Q: What does HSE06 give for Rh₂Ni₈Ge (C2/m, #12)?
A: The theoretical band gap is 0.00 eV.

Task: estimate the PBEsol result for L12 PtFe₃ (Pm-3m, #221) (+3% biaxial strain in the (111) plane, other dimensions held).
Answer: theoretical band gap 0.00 eV

Task: estimate the r²SCAN result for ReYBa₂O₆ (Fm-3m, #225).
Answer: theoretical band gap 0.00 eV

Q: What does r²SCAN+SOC give for AlAg₂Sr (R3m, #160) (on the lattice of SrAg2Zn)?
A: The theoretical band gap is 0.00 eV.

Q: What does HSE06 give for Ni₅SbAs (P4/mmm, #123)?
A: The theoretical band gap is 0.00 eV.

Q: What does GLLB-SC give for SrBaTe₂ (P4/mmm, #123) (at 1 GPa)?
A: The theoretical band gap is 3.21 eV.

Q: What does HSE06 give for Ti₄O₇ (P1, #1)?
A: The theoretical band gap is 1.23 eV.
Experiment gives Ti4O7 (phase not stated) an optical gap of 0.25 eV (low-temperature phase, absorption onset near 5 um, optical absorption onset).

Task: estimate the r²SCAN result for Zn₂Ir₄ZrMg (P4/mmm, #123).
Answer: theoretical band gap 0.00 eV

Q: What does r²SCAN give for PaFePb₂O₈ (Cmmm, #65)?
A: The theoretical band gap is 0.97 eV.

Q: What does HSE06+D3 give for IF₅ (Cmc2₁, #36)?
A: The theoretical band gap is 6.57 eV.

Q: What does HSE06 give for Na₂Mn(SO₄)₂·2H₂O (P2₁/c, #14)?
A: The theoretical band gap is 5.94 eV.

Task: estimate the BLYP result for ZrRu2Si (Fm-3m) (-3% uniaxial strain along [001]).
Answer: theoretical band gap 0.00 eV

Q: What does r²SCAN give for Li6AmO6 (R-3m)?
A: The theoretical band gap is 0.65 eV.

Task: estimate the r²SCAN result for OsLuB₂ (Pnma, #62).
Answer: theoretical band gap 0.00 eV
Measurements on OsLuB2 (Pnma) find a band gap of 0 eV (B2LuRu type, a metal, no gap).

Q: What does HSE06 give for TaY₂NaO₆ (R3, #146)?
A: The theoretical band gap is 6.18 eV.

Q: What does HSE06 give for BeCd₄Te₅ (I-4, #82)?
A: The theoretical band gap is 1.98 eV.

Q: What does optPBE-vdW give for C₆H₃F₅O₃Se (P-1, #2) (at 1 GPa)?
A: The theoretical band gap is 3.32 eV.

Q: What does LDA (VWN) give for CaO (+1.5% uniaxial strain along [110])?
A: The theoretical band gap is 3.44 eV.
Experimentally, unstrained CaO (rock-salt, Fm-3m) has a band gap of 7.09 eV.

Task: estimate the HSE12s result for Sn₃S₂Se₄ (P-3m1, #164) (on the lattice of Zr3S2Se4).
Answer: theoretical band gap 1.24 eV

Q: What does HSE06 give for CrTa2F12 (P-1)?
A: The theoretical band gap is 3.55 eV.

Task: estimate the r²SCAN result for Cu₆BaAs₄ (I4/mmm, #139).
Answer: theoretical band gap 0.00 eV

Task: estimate the r²SCANh result for K4Pt2Te3Se (Cm) (+0.8% biaxial strain in the (100) plane).
Answer: theoretical band gap 1.60 eV

Task: estimate the HSE06 result for MnRh2Al3 (P4/mmm) (+1.5% biaxial strain in the (001) plane, other dimensions held).
Answer: theoretical band gap 0.00 eV

Q: What does HSE06 give for tetragonal InTlTe₂?
A: The theoretical band gap is 0.94 eV.
When it is measured, the band gap is 0.86 eV (indirect).

Task: estimate the HISS result for CdPt₂Mn (P4/mmm, #123).
Answer: theoretical band gap 0.00 eV

Q: What does r²SCAN give for CuCoMnGe₂ (Pmma, #51)?
A: The theoretical band gap is 0.00 eV.

Q: What does PBEsol+DMFT give for Ni₃Pd₂PtMnFe (Pm, #6) (at 6 GPa)?
A: The theoretical band gap is 0.00 eV.

Task: estimate the evGW0@r²SCAN result for GaCdInF₆ (P312, #149) (+3.6% biaxial strain in the (0001) plane, other dimensions held).
Answer: theoretical band gap 6.13 eV

Task: estimate the HISS result for body-centered tetragonal In (+1.5% biaxial strain in the (100) plane).
Answer: theoretical band gap 0.00 eV
Experimentally, unstrained In (I4/mmm) has a band gap of 0 eV (a metal, no gap).

Q: What does r²SCAN give for Sn₂GeSe₃ (P3m1, #156) (+0.8% biaxial strain in the (11-20) plane)?
A: The theoretical band gap is 0.31 eV.

Q: What does HSE06 give for Rb3LuV2O8 (P-3m1)?
A: The theoretical band gap is 4.99 eV.

Q: What does r²SCAN give for Re₂Y₃O₁₀ (C2/m, #12)?
A: The theoretical band gap is 0.48 eV.